Simulation summary

1. Ca2AlWO6 (P21/c): r2SCAN+U rms displacement at 298 K (Ca, a) 0.078 Å, rms displacement at 298 K (Ca, b) 0.084 Å, rms displacement at 298 K (Ca, c) 0.078 Å, rms displacement at 298 K (Al, a) 0.059 Å, rms displacement at 298 K (Al, b) 0.062 Å, rms displacement at 298 K (Al, c) 0.058 Å
2. Ni9Zn2Sn (P4/mmm): r2SCAN calculated band gap with spin-orbit coupling 0.00 eV
3. Rb2Pt3S4 (Fmmm): r2SCAN+rVV10 distance to the next valence band 0.39 eV
4. rutile GeO2 (P42/mnm), Ta substituting for Ge, 1 in 8: r2SCAN substitution energy -2.26 eV
5. MnPdCu2 (Pmmn): r2SCAN electrons per atom (filled shells, Mn 3d) 5.5, band centre from the Fermi level (filled shells, Mn 3d) -3.23 eV, electrons per atom (filled shells, Pd 4d) 9.5, band centre from the Fermi level (filled shells, Pd 4d) -3.40 eV, electrons per atom (filled shells, Cu 3d) 9.8, band centre from the Fermi level (filled shells, Cu 3d) -2.91 eV
6. Sr4PdCu3 (Pmm2): BEEF-vdW volume 29.2 Å³ per atom
7. Ca2InGe (Amm2): r2SCAN interband ε2 (0.5 eV) 1.7, interband ε2 (0.75 eV) 3.9, interband ε2 (1 eV) 8.8, interband ε2 (1.25 eV) 8.1, interband ε2 (1.5 eV) 14, interband ε2 (2 eV) 22
8. ordered Ta0.25Nb0.75W (Pmmm): r2SCAN electrons per atom (filled shells, Ta 5d) 4.0, band centre from the Fermi level (filled shells, Ta 5d) -2.12 eV, electrons per atom (filled shells, Nb 4d) 4.3, band centre from the Fermi level (filled shells, Nb 4d) -2.11 eV, electrons per atom (filled shells, W 5d) 4.9, band centre from the Fermi level (filled shells, W 5d) -1.98 eV
9. V4ZnGa3 (Pmna): r2SCAN volume 13.9 Å³ per atom
10. V3O4 (I-43m): r2SCAN volume 10.5 Å³ per atom
11. pyrite-type SnO2 (Pa-3): r2SCAN bulk over shear modulus 1.96, longitudinal sound speed 7.15 km/s, transverse sound speed 3.94 km/s, mean sound speed 4.40 km/s, Debye temperature 587 K, minimum lattice thermal conductivity 1.7 W/(m K); vs experimental value: SnO2 (P42/mnm): mean speed of sound = 4.252 km/s (single crystal, Voigt-Reuss-Hill average of ultrasonic elastic constants); SnO2 (rutile, P42/mnm): longitudinal speed of sound = 7.02 km/s, transverse speed of sound = 3.818 km/s (298 K, Hill average from single-crystal constants, ultrasonic pulse), Debye temperature = 563 K
12. ZnGeF6 (P-31c): r2SCAN mean phonon frequency (Zn) 184 cm-1, mean phonon frequency (Ge) 314 cm-1, mean phonon frequency (F) 340 cm-1